First-principles data

We ran r2SCAN meta-GGA on D019 TiCo3 and found that its Ti 3d PDOS at EF (states/eV/Ti atom) is 0.71 and its Co 3d PDOS at EF (states/eV/Co atom) is 1.04.
We ran r2SCAN meta-GGA on Ti5CoGa4 (P4/mmm) and found that its rigidity modulus is 69.9 GPa, its tensile modulus is 178 GPa, its transverse contraction ratio is 0.27, its volumetric mass density is 6.38 g/cc, its modulus of hydrostatic compression is 129 GPa and its universal anisotropy index A^U is 0.48.
We ran r2SCAN meta-GGA on MgMnZrS4 (Imma) and found that its rigidity modulus is 24.3 GPa, its tensile modulus is 65.2 GPa, its transverse contraction ratio is 0.34, its volumetric mass density is 3.29 g/cc, its modulus of hydrostatic compression is 69.7 GPa and its universal anisotropy index A^U is 1.2.
When Rh3Au2Bi8 (Cmmm) is calculated with r2SCAN+rVV10, the Rh 4d PDOS at EF (states/eV/Rh atom) is 0.74, the Au 5d PDOS at EF (states/eV/Au atom) is 0.070, the Bi 6s PDOS at EF (states/eV/Bi atom) is 0.049 and the Bi 6p PDOS at EF (states/eV/Bi atom) is 0.47.
When CaMgSe2 (Cmcm) is calculated with revTPSS, the volume per atom is 25.6 Å³ per atom.
We ran r2SCAN meta-GGA on Sc2ZnAl3 (P6_3/mmc) and found that its number of 3d electrons per scandium atom in filled states is 2.0, its mean energy of the filled scandium 3d states measured from the Fermi level is -1.44 eV, its number of 3d electrons per zinc atom in filled states is 9.9, its mean energy of the filled zinc 3d states measured from the Fermi level is -7.70 eV, its number of 3p electrons per aluminum atom in filled states is 2.6 and its mean energy of the filled aluminum 3p states measured from the Fermi level is -3.36 eV.
When ordered Ga0.25Al0.75N (P3m1) (under 5 GPa) is calculated with HSEsol, the calculated direct gap Eg,dir is 4.862 eV. Experiment gives Ga0.25Al0.75N (alloy, P63mc) a band gap of 5.2 eV (film, doped, 295 K, photoluminescence).
When YAgSe2 (P3m1) is calculated with r2SCAN+rVV10, the minimum silver–selenium bond distance d_min is 2.57 Å and the minimum yttrium–selenium bond distance d_min is 2.82 Å.
When the (11-3) surface of CdZnS2 (Cm) (ending in CdZnS2 over CdZnS2, from the bulk band edges) is calculated with r2SCAN meta-GGA, the surface ionization potential (IP) is 6.32 eV.
When rhombohedral Bi2Se3 (R-3m) (+1.2% uniaxial strain along [11-20]) is calculated with sX-LDA, the calculated direct gap Eg,dir is 0.593 eV. When unstrained Bi2Se3 (R-3m) is measured, the band gap is 0.29 eV.
When melt-quenched amorphous (SiO2)0.864(B2O3)0.136 is calculated with r2SCAN with HSE06's shift (remark: a learned potential made the glass), the calculated Eg (Tauc) is 8.23 eV and the index of refraction at 633 nm is 1.467.
We ran r2SCAN meta-GGA on Ba2Ag6InAl (C2/m) and found that its Ba 5d PDOS at EF (states/eV/Ba atom) is 0.56, its Ag 4d PDOS at EF (states/eV/Ag atom) is 0.040, its In 5s PDOS at EF (states/eV/In atom) is 0.041, its In 5p PDOS at EF (states/eV/In atom) is 0.71 and its Al 3p PDOS at EF (states/eV/Al atom) is 0.66.